{"formula": "TiW₂NbO₈ (010)", "sg": "#35", "case": "6.9-Å-thick slab", "xc": "PBEsol+DMFT", "electronic specific heat coefficient C_el/T [mJ/(mol K²)]": 20.02}
{"formula": "hexagonal C40 titanium disilicide (TiSi2)", "case": "at p = 4.5 GPa", "xc": "PBEsol+DMFT", "electronic specific heat coefficient C_el/T [mJ/(mol K²)]": 3.150, "lab value": "TiSi2 (Fddd): Sommerfeld coefficient = 3.36 mJ/(mol K²) (from 1.6 to 22 K, from the heat capacity, on a single crystal)"}
{"formula": "Ti₃Co₁₃", "sg": "#187", "xc": "PBEsol+DMFT", "electronic specific heat coefficient C_el/T [mJ/(mol K²)]": 129.47}
{"formula": "VSi2", "sg": "Fddd", "xc": "PBEsol+DMFT", "electronic specific heat coefficient C_el/T [mJ/(mol K²)]": 4.377, "lab value": "VSi2 (P6222): Sommerfeld coefficient = 6.06 mJ/(mol K²) (low-temperature specific heat)"}
{"formula": "NbRhSb", "sg": "#216", "xc": "PBEsol+DMFT", "electronic specific heat coefficient C_el/T [mJ/(mol K²)]": 16.539}
{"formula": "Ni₂In₃Sb", "sg": "#42", "xc": "PBEsol+DMFT", "electronic specific heat coefficient C_el/T [mJ/(mol K²)]": 8.448}
{"formula": "Zr₂Nb₂CN₃", "sg": "#65", "xc": "PBEsol+DMFT", "electronic specific heat coefficient C_el/T [mJ/(mol K²)]": 7.664}
{"formula": "TaNiCo₄", "sg": "#216", "xc": "PBEsol+DMFT", "electronic specific heat coefficient C_el/T [mJ/(mol K²)]": 63.90}
{"formula": "ZrMo₃V₂N₆", "sg": "#156", "xc": "PBEsol+DMFT", "electronic specific heat coefficient C_el/T [mJ/(mol K²)]": 18.47}
{"formula": "TiCo₅", "sg": "#216", "case": "(001)-plane biaxial strain: +2.25%", "xc": "PBEsol+DMFT", "electronic specific heat coefficient C_el/T [mJ/(mol K²)]": 90.48}
{"formula": "Fe₄ZnGaN₂", "sg": "#187", "xc": "PBEsol+DMFT", "electronic specific heat coefficient C_el/T [mJ/(mol K²)]": 66.728}
{"formula": "niobium ditelluride (NbTe2)", "sg": "#187", "case": "2D form, thickness 1 layer", "xc": "PBEsol+DMFT", "electronic specific heat coefficient C_el/T [mJ/(mol K²)]": 10.092}
{"formula": "Ta5Mo2", "sg": "R-3m", "xc": "PBEsol+DMFT", "electronic specific heat coefficient C_el/T [mJ/(mol K²)]": 16.331}
{"formula": "Ru₄FeAl₃", "sg": "#123", "xc": "PBEsol+DMFT", "electronic specific heat coefficient C_el/T [mJ/(mol K²)]": 24.424}
{"formula": "CrV2MoN4", "sg": "P-3m1", "case": "P-3m1 order with 9% unlike pairs", "xc": "PBEsol+DMFT", "electronic specific heat coefficient C_el/T [mJ/(mol K²)]": 9.216}
{"formula": "Ta5WRu4", "sg": "P4/mmm", "case": "(110) surface, 6.8 Å film", "xc": "PBEsol+DMFT", "electronic specific heat coefficient C_el/T [mJ/(mol K²)]": 21.20}
{"formula": "Ni₂Te₃", "sg": "#148", "xc": "PBEsol+DMFT", "electronic specific heat coefficient C_el/T [mJ/(mol K²)]": 7.250}
{"formula": "MnFe₂Ni", "sg": "#123", "case": "(001)-plane biaxial strain: -0.8%", "xc": "PBEsol+DMFT", "electronic specific heat coefficient C_el/T [mJ/(mol K²)]": 37.348}
{"formula": "PtCo₄Ni", "sg": "#156", "xc": "PBEsol+DMFT", "electronic specific heat coefficient C_el/T [mJ/(mol K²)]": 118.92}
{"formula": "NbAu2", "sg": "P6/mmm", "case": "-1.5% biaxial strain in the (11-20) plane", "xc": "PBEsol+DMFT", "electronic specific heat coefficient C_el/T [mJ/(mol K²)]": 2.430}
{"formula": "VMnCoNi", "sg": "#47", "xc": "PBEsol+DMFT", "electronic specific heat coefficient C_el/T [mJ/(mol K²)]": 30.892}
{"formula": "PtNi₈", "sg": "#139", "xc": "PBEsol+DMFT", "electronic specific heat coefficient C_el/T [mJ/(mol K²)]": 158.22}
{"formula": "Pd₇Al", "sg": "#225", "case": "with the lattice vectors of Ag₇Al", "xc": "PBEsol+DMFT", "electronic specific heat coefficient C_el/T [mJ/(mol K²)]": 28.544}
{"formula": "TiIn", "sg": "#11", "xc": "PBEsol+DMFT", "electronic specific heat coefficient C_el/T [mJ/(mol K²)]": 8.122}